First-principles data

- rock-salt RbCl (Fm-3m): DFT-PBEsol (remark: without LO-TO splitting) highest zone-center phonon 114 cm-1 [measured: RbCl (Fm-3m): highest zone-centre phonon = 118 cm⁻¹ (film, far-infrared transmission)]